DFT results

orthorhombic ordered Sn0.2Ge0.4Si0.4 (space group Imm2) (uniaxial strain ∥ [100]: +1.5%) was studied in HSE, where its calculated smallest direct gap equals 0.471 eV.
Within mBJ, orthorhombic LaTaN2O (space group Fmmm) ((001) plane strained biaxially by -1.5%) is found to have a calculated smallest direct gap of 1.545 eV. As measured, unstrained LaTaN2O (alloy, Imma) has a band gap of 2.0 eV (optical measurement).
Within HSE, tetragonal MgHg4STe4(100) (space group I-4m2) (thickness t = 6.8 Å) is found to have a calculated smallest direct gap of 1.327 eV.
tetragonal Ba2InO3Br (space group P4/nmm) ((001) plane strained biaxially by +1%) was studied in GW (G₀W₀@HSE06), where its calculated smallest direct gap equals 4.241 eV.
Rb2NaCoH6 (space group P-3m1) was studied in HSE, where its calculated smallest direct gap equals 4.181 eV and its median energy of the optical transitions equals 8.263 eV.
monoclinic S2I (space group C2/m) was studied in GW (G₀W₀@r2SCAN), where its calculated smallest direct gap equals 1.675 eV.
Within BEEF-vdW, monoclinic Li3PSe3S (space group Cm) is found to have a calculated smallest direct gap of 2.031 eV.
Within HSE, tetragonal TiGeO4 (space group I-4m2) is found to have a calculated smallest direct gap of 4.265 eV.
monoclinic Si (space group C2/m) (under 1 GPa) was studied in ωB97X, where its calculated smallest direct gap equals 5.824 eV. In the lab, Si (diamond, Fd-3m) at ambient pressure shows a smallest direct gap of 3.35 eV (0 K, at zone centre).
Within r²SCAN, monoclinic HfSn2S5Se (space group Cm) is found to have a calculated smallest direct gap of 1.175 eV.
trigonal Al3P2As (space group P3m1) (uniaxial strain ∥ [1-100]: -0.75%) was studied in r²SCAN, where its calculated smallest direct gap equals 2.875 eV.
orthorhombic InGa3PSb2As (space group Pmm2) (uniaxial strain ∥ [001]: -2%) was studied in M06-SX, where its calculated smallest direct gap equals 0.628 eV.